formula & symmetry & system & method & remark & result & experimental value \\
\hline
YRh3B2 & P6/mmm & (20-21) surface & DFT (r2SCAN) & - & specific surface energy 1.96 J m-2 & - \\
Sn2Sc2Se5 & Cm & - & DFT (PBE) & - & computed E$_{g}$^dir 1.107 eV & - \\
AcBr$_{3}$ & No. 176 & - & r²SCAN+D4 & - & ε(0) 8.2 & - \\
ordered GaTe$_{0.5}$Se$_{0.5}$ & No. 186 & two-dimensional crystal, 3-layer slab & r²SCAN+D3(BJ) & - & cleaving energy 0.27 J m-2 & - \\
SnNa$_{2}$TeO$_{6}$ & No. 148 & - & hybrid DFT (HSE06) & - & magnetization M 0.00 μB per atom & - \\
RbCl & No. 221 & - & DD-RSH-CAM with spin-orbit coupling & - & computed smallest vertical gap relative to the band gap E$_{g}$, both from DD-RSH-CAM 0.04 eV & - \\
KLiWO4 & Cc & - & DFT (r2SCAN) & - & V/N 16.8 Å3/atom & - \\
YGa2 & P6/mmm & - & DFT (LDA) & - & minimum optical phonon frequency ω$_{min}$ at the Γ point (imaginary modes negative) 21.41 cm^-1 & - \\
hafnon (HfSiO$_{4}$) & - & P = 12 GPa & DFT (PBE) & - & V/N 10.6 Å3/atom & HfSiO4 (I41/amd) at ambient pressure: volume 10.73 Å³/atom (diffraction) \\
sinoite (Si$_{2}$ON$_{2}$) & - & - & DFT (r2SCAN) & - & dimensionless Fröhlich parameter α (electrons) 1.09; binding energy of the large electron polaron 129.4 meV; hole Fröhlich coupling constant α 2.77; E$_{b}$ of the large hole polaron 337.6 meV; clamped-ion dielectric constant ε$_{∞}$ for polaron modeling 3.19; ε$_{static}$ (polaron model input) 5.9 & - \\
PdRb$_{3}$H$_{3}$ & No. 123 & - & hybrid DFT (HSE06) & - & computed minimum direct band gap 2.30 eV & - \\
ordered TaNiGe$_{0.25}$Si$_{0.75}$ & No. 6 & - & r²SCAN, at 300 K with vibrations & - & vibrationally corrected r²SCAN volume at 300 K 13.54 Å3/atom & - \\
VCoO$_{3}$F & No. 11 & - & r²SCAN+U & - & energy by which FM order is favored over the best competing order -1 meV per magnetic atom & - \\
CaCdGe & P-62m & - & DFT (r2SCAN) & - & formation enthalpy -0.58 eV per atom & - \\
ε-InSe & No. 187 & two-dimensional crystal, 1L nanosheet & HSE06@PBE & - & computed energy gap 2.32 eV & InSe (P-6m2): optical gap 2.84 eV (film, 1 layer, 300 K, photoluminescence) \\
AlSc$_{2}$N$_{3}$ & No. 12 & - & DFT (PBEsol) & doubtful & ε(0) 41.7 & - \\